Al7Ag2CaSr2 (R-3m, no. 166) / DFT-r2SCAN / energy above the ground-state hull: 38 meV per atom / energy of cohesion: 3.33 eV/atom / N(E_F): 0.42 per eV per atom / unrenormalized Sommerfeld coefficient γ_0: 11.8 mJ/(mol K²) / ρ_calc: 4.01 g/cm3
Co3Ru7 (C2/m) / PBEsol+DMFT / Sommerfeld constant: 33.40 mJ/(mol K²)
ZnRh5Y6 (Immm, no. 71) / DFT-r2SCAN / energy above the ground-state hull: 20 meV per atom / energy of cohesion: 5.23 eV/atom / N(E_F): 0.50 per eV per atom / unrenormalized Sommerfeld coefficient γ_0: 14.0 mJ/(mol K²) / ρ_calc: 7.58 g/cm3
Ag2Co5Ir (Amm2, no. 38) / PBEsol+DMFT / Sommerfeld constant: 262.08 mJ/(mol K²)
a-Ge23Sb47Te30 / r2SCAN+rVV10 (remark: a learned potential made the glass) / S_vib(300 K): 5.58 k_B per atom / zero-point energy: 20.3 meV per atom
Pd3Ti2 (Cmcm, no. 63) / DFT-r2SCAN / 300 K volume: 15.59 A^3/atom / ρ(300 K): 8.84 g/cm3 / static bulk modulus: 169 GPa / bulk modulus B at 0 K: 167 GPa / bulk modulus B at 300 K: 161 GPa / C_p(300 K): 124.0 J/(mol K); vs expt.: volume 15.33 Å³/atom (diffraction)
KCa3C4O12 (R32, no. 155) / DFT-r2SCAN / energy above the ground-state hull: 44 meV per atom / energy of cohesion: 5.76 eV/atom / N(E_F): 0.57 per eV per atom / unrenormalized Sommerfeld coefficient γ_0: 27.2 mJ/(mol K²) / ρ_calc: 2.45 g/cm3
InCu3O6 (Cmmm, no. 65) / DFT-r2SCAN / C_V at 50 K: 22 J/(mol K) / C_V at 100 K: 69 J/(mol K) / C_V at 200 K: 147 J/(mol K) / C_V at 298 K: 189 J/(mol K) / C_V at 600 K: 231 J/(mol K) / C_V at 1000 K: 243 J/(mol K)
Fe3B (Pnma), +1% uniaxial strain along [001] / PBEsol+DMFT / Sommerfeld constant: 45.08 mJ/(mol K²)
Ru2MnNb (Fm-3m, no. 225) / DFT-r2SCAN / energy above the ground-state hull: 0.0 meV per atom / energy of cohesion: 5.88 eV/atom / N(E_F): 0.77 per eV per atom / unrenormalized Sommerfeld coefficient γ_0: 7.24 mJ/(mol K²) / ρ_calc: 9.82 g/cm3
VW (Fd-3m), on the lattice of TaW / PBEsol+DMFT / Sommerfeld constant: 7.698 mJ/(mol K²)
IrGaSrO5 (C2/c, no. 15) / DFT-r2SCAN / lattice vibrational entropy at 50 K: 12.8 J/(mol K) / lattice vibrational entropy at 100 K: 43.2 J/(mol K) / lattice vibrational entropy at 200 K: 107.2 J/(mol K) / lattice vibrational entropy at 298 K: 162.4 J/(mol K) / lattice vibrational entropy at 600 K: 281.6 J/(mol K) / lattice vibrational entropy at 1000 K: 378.4 J/(mol K)